Q: What does DFT-r2SCAN give for Al1 Ni1 Rh1 Y2 (Imm2)?
A: The energy above hull (E<sub>hull</sub>) is 5 meV/atom, the cohesive energy E<sub>c</sub> is 5.11 eV/atom, the DOS at the Fermi level is 0.76 per eV per atom, the bare linear specific-heat coefficient γ<sub>b</sub> is 9.00 mJ/(mol K²) and the density ρ is 6.28 g/cm^3.

Task: estimate the DFT-r2SCAN result for As3 Pt4 Sr2 (I-4m2).
Answer: energy above hull (E<sub>hull</sub>) 24 meV/atom, cohesive energy E<sub>c</sub> 4.79 eV/atom, DOS at the Fermi level 0.54 per eV per atom, bare linear specific-heat coefficient γ<sub>b</sub> 11.34 mJ/(mol K²), density ρ 10.53 g/cm^3 and formation energy E<sub>f</sub> calculated with spin–orbit coupling (SOC) -0.870 eV/atom

Q: What does r2SCAN+rVV10 give for La1 Te2 Y1 (R-3m)?
A: The energy above hull (E<sub>hull</sub>) is 11 meV/atom, the cohesive energy E<sub>c</sub> is 5.09 eV/atom, the DOS at the Fermi level is 0.60 per eV per atom, the bare linear specific-heat coefficient γ<sub>b</sub> is 5.68 mJ/(mol K²), the density ρ is 6.42 g/cm^3 and the formation energy E<sub>f</sub> calculated with spin–orbit coupling (SOC) is -1.691 eV/atom.

Task: estimate the PBEsol+DMFT result for V3N (P-6m2).
Answer: electronic specific heat coefficient C<sub>el</sub>/T 14.404 mJ/(mol K²)

Task: estimate the DFT-r2SCAN result for Ag1 Ca1 Ga2 Zn1 (I-4m2).
Answer: energy above hull (E<sub>hull</sub>) 36 meV/atom, cohesive energy E<sub>c</sub> 2.77 eV/atom, DOS at the Fermi level 0.40 per eV per atom, bare linear specific-heat coefficient γ<sub>b</sub> 4.65 mJ/(mol K²) and density ρ 5.95 g/cm^3

Q: What does r2SCAN, quasi-harmonic to first order, at constant pressure, with the electrons' part, if any give for Mg1 N2 W1 (P6<sub>3</sub>/mmc)?
A: The r2SCAN isobaric heat capacity at room temperature is 69.2 J/(mol K).

Q: What does DFT-r2SCAN give for Cu2 S2 Si1 Te2 Zn1 (Fmm2)?
A: The vibrational entropy at 50 K is 36.8 J/(mol K), the vibrational entropy at 100 K is 100.8 J/(mol K), the vibrational entropy at 200 K is 202.4 J/(mol K), the vibrational entropy at 298 K is 272.8 J/(mol K), the vibrational entropy at 600 K is 406.4 J/(mol K) and the vibrational entropy at 1000 K is 506.4 J/(mol K).

Task: estimate the DFT-r2SCAN result for Cd2 F7 Na2 (Cmmm).
Answer: energy above hull (E<sub>hull</sub>) 81 meV/atom, cohesive energy E<sub>c</sub> 3.31 eV/atom, DOS at the Fermi level 0.67 per eV per atom, bare linear specific-heat coefficient γ<sub>b</sub> 17.4 mJ/(mol K²) and density ρ 4.27 g/cm^3

Task: estimate the DFT-r2SCAN result for Al3 Ca2 Ni2 (C2/m).
Answer: energy above hull (E<sub>hull</sub>) 21 meV/atom, cohesive energy E<sub>c</sub> 3.92 eV/atom, DOS at the Fermi level 0.39 per eV per atom, bare linear specific-heat coefficient γ<sub>b</sub> 6.37 mJ/(mol K²) and density ρ 3.53 g/cm^3

Task: estimate the DFT-r2SCAN result for LiNiP (Pnma).
Answer: energy above hull (E<sub>hull</sub>) 0.0 meV/atom, cohesive energy E<sub>c</sub> 3.92 eV/atom, DOS at the Fermi level 0.45 per eV per atom, bare linear specific-heat coefficient γ<sub>b</sub> 3.21 mJ/(mol K²) and density ρ 4.36 g/cm^3

Task: estimate the PBEsol+DMFT result for BaNb4O6 (P4/mmm).
Answer: electronic specific heat coefficient C<sub>el</sub>/T 8.14 mJ/(mol K²)

Task: estimate the PBEsol+DMFT result for B1 C1 Ta1 V1 (P-6m2).
Answer: electronic specific heat coefficient C<sub>el</sub>/T 3.860 mJ/(mol K²)

Q: What does r2SCAN, harmonic, at constant volume give for Ba2 Cs1 O8 Tl1 V2 (P2<sub>1</sub>)?
A: The harmonic heat capacity C<sub>V</sub> at 298 K (r2SCAN) is 280 J/(mol K).

Task: estimate the DFT-r2SCAN result for Cs3Rb3AlF8 (R-3m).
Answer: energy above hull (E<sub>hull</sub>) 49 meV/atom, cohesive energy E<sub>c</sub> 4.00 eV/atom, DOS at the Fermi level 0.10 per eV per atom, bare linear specific-heat coefficient γ<sub>b</sub> 3.6 mJ/(mol K²) and density ρ 3.78 g/cm^3

Task: estimate the DFT-r2SCAN result for Ga3 Sc4 Si1 (Pmm2).
Answer: energy above hull (E<sub>hull</sub>) 4 meV/atom, cohesive energy E<sub>c</sub> 4.39 eV/atom, DOS at the Fermi level 0.71 per eV per atom, bare linear specific-heat coefficient γ<sub>b</sub> 13.44 mJ/(mol K²) and density ρ 4.45 g/cm^3

Task: estimate the PBEsol+DMFT result for AgNi2VS4 (P-42m) (+1.2% uniaxial strain along [110]).
Answer: electronic specific heat coefficient C<sub>el</sub>/T 65.008 mJ/(mol K²)

Task: estimate the PET-OMAD-S (machine-learned potential) result for chalcopyrite CuGaS<sub>2</sub> (I-42d).
Answer: mean linear expansion coefficient α at room temperature 7.686 ppm/K, Grüneisen constant γ at room temperature 0.939, Cp (300 K) 90.40 J/(mol K) and S(298.15 K) 119.88 J/(mol K)
In experiments on CuGaS2 (I-42d), the linear thermal expansion coefficient is 7.7 10⁻⁶/K and the heat capacity is 89.2 J/(mol K) (single crystal).

Task: estimate the PBEsol+DMFT result for the (110) facet of Al2 Co3 Ga1 (P4/mmm) (t<sub>film</sub> = 4.0 Å).
Answer: electronic specific heat coefficient C<sub>el</sub>/T 56.142 mJ/(mol K²)

Task: estimate the DFT-r2SCAN result for Rh1 Zr1 (Cmcm).
Answer: energy above hull (E<sub>hull</sub>) 20 meV/atom, cohesive energy E<sub>c</sub> 6.42 eV/atom, DOS at the Fermi level 0.70 per eV per atom, bare linear specific-heat coefficient γ<sub>b</sub> 3.28 mJ/(mol K²) and density ρ 8.95 g/cm^3

Q: What does DFT-r2SCAN give for Ge2 Ni1 Tb3 (Pnma)?
A: The energy above hull (E<sub>hull</sub>) is 0.0 meV/atom, the DOS at the Fermi level is 0.39 per eV per atom, the bare linear specific-heat coefficient γ<sub>b</sub> is 5.52 mJ/(mol K²), the density ρ is 8.41 g/cm^3 and the μ<sub>net</sub> without 4f moments is 0.89 μB per formula unit.

Task: estimate the PBEsol+DMFT result for WRu2Cu (Pmmm).
Answer: electronic specific heat coefficient C<sub>el</sub>/T 4.628 mJ/(mol K²)

Q: What does PET-OMAD-S (machine-learned potential) give for CsCl-type RhMg (Pm-3m)?
A: The mean linear expansion coefficient α at room temperature is 12.56 ppm/K, the Grüneisen constant γ at room temperature is 1.777, the Cp (300 K) is 46.36 J/(mol K) and the S(298.15 K) is 58.60 J/(mol K).

Task: estimate the DFT-r2SCAN result for As4 Mg1 (P4<sub>1</sub>2<sub>1</sub>2).
Answer: vibrational entropy at 50 K 18.0 J/(mol K), vibrational entropy at 100 K 56.0 J/(mol K), vibrational entropy at 200 K 120.5 J/(mol K), vibrational entropy at 298 K 165.5 J/(mol K), vibrational entropy at 600 K 249.5 J/(mol K) and vibrational entropy at 1000 K 312.5 J/(mol K)

Task: estimate the r2SCAN+U+rVV10 result for Cr1 I6 Li1 Rb2 (C2/m).
Answer: molar heat capacity at constant volume at 50 K 153 J/(mol K), molar heat capacity at constant volume at 100 K 207 J/(mol K), molar heat capacity at constant volume at 200 K 236 J/(mol K), molar heat capacity at constant volume at 298 K 243 J/(mol K), molar heat capacity at constant volume at 600 K 248 J/(mol K) and molar heat capacity at constant volume at 1000 K 249 J/(mol K)

Q: What does DFT-r2SCAN give for Co1 Ti1 Zn1 (Cmcm)?
A: The energy above hull (E<sub>hull</sub>) is 78 meV/atom, the cohesive energy E<sub>c</sub> is 3.87 eV/atom, the DOS at the Fermi level is 0.53 per eV per atom, the bare linear specific-heat coefficient γ<sub>b</sub> is 3.72 mJ/(mol K²) and the density ρ is 7.16 g/cm^3.

Task: estimate the PET-OMat, harmonic, at constant volume, on a structure that the potential relaxed and DFT didn't result for TiWSn2 (P-3m1).
Answer: harmonic phonon heat capacity at 298 K calculated with a machine-learned potential 94.8 J/(mol K)

Task: estimate the harmonic phonons in HSE06 (as a correction to r2SCAN's) result for Cd1 Mg2 S4 Zn1 (I-42m).
Answer: phonon entropy at 298 K calculated with the HSE06 hybrid functional 231.2 J/(mol K), heat capacity at 298 K in the harmonic approximation (HSE06) 178.4 J/(mol K), ω<sub>upper</sub>/ω<sub>lower</sub> of the lowest phonon gap (HSE06, 1 if none) 1.06, HSE06 hybrid-functional frequency of the top Gamma-point mode excluding the LO shift 343 cm⁻¹, largest imaginary phonon frequency (HSE06, given as negative, 0 if none) 0 cm⁻¹ and minimum Γ-point optical mode frequency with the HSE06 hybrid functional (imaginary modes negative) 81 cm⁻¹

Task: estimate the DFT-PBEsol result for hcp Li (P63/mmc).
Answer: mean linear expansion coefficient α at room temperature 37.16 ppm/K, Grüneisen constant γ at room temperature 0.820, Cp (300 K) 23.48 J/(mol K) and S(298.15 K) 26.56 J/(mol K)
In experiments on Li (Im-3m), the linear thermal expansion coefficient is 46 10⁻⁶/K (298 K, CRC Handbook value), the Grüneisen parameter is 0.81, the heat capacity is 24.6 J/(mol K) (293 K) and the standard entropy is 29.12 J/(mol K) (298.15 K).

Q: What does DFT-r2SCAN give for Mg5 Ni4 Sc9 (P4/mmm)?
A: The energy above hull (E<sub>hull</sub>) is 0.0 meV/atom, the cohesive energy E<sub>c</sub> is 3.78 eV/atom, the DOS at the Fermi level is 0.76 per eV per atom, the bare linear specific-heat coefficient γ<sub>b</sub> is 32.4 mJ/(mol K²) and the density ρ is 3.49 g/cm^3.

Q: What does DFT-r2SCAN give for ordered Hf<sub>0.5</sub>Zr<sub>0.5</sub>Ni<sub>3</sub> (P6<sub>3</sub>/mmc)?
A: The energy above hull (E<sub>hull</sub>) is 5 meV/atom, the cohesive energy E<sub>c</sub> is 5.46 eV/atom, the DOS at the Fermi level is 0.16 per eV per atom, the bare linear specific-heat coefficient γ<sub>b</sub> is 1.56 mJ/(mol K²), the density ρ is 10.17 g/cm^3 and the formation energy E<sub>f</sub> calculated with spin–orbit coupling (SOC) is -0.469 eV/atom.

Q: What does r2SCAN, quasi-harmonic to first order, at constant pressure, with the electrons' part, if any give for C1 Hf4 N1 Sn2 (P-3m1)?
A: The r2SCAN isobaric heat capacity at room temperature is 180.0 J/(mol K).

Task: estimate the PET-MAD, anharmonic (SCPH), on a structure that the potential relaxed and DFT didn't result for Na3AsTe4 (I-43m) (temperature: 600).
Answer: S<sub>vib</sub> (600 K, SCPH, MLIP) 511.2 J/(mol K), onset temperature of phonon stability (SCPH, ML potential) 0.0 K and σ^A (600 K, SCPH, MLIP, no zero-point motion) 0.45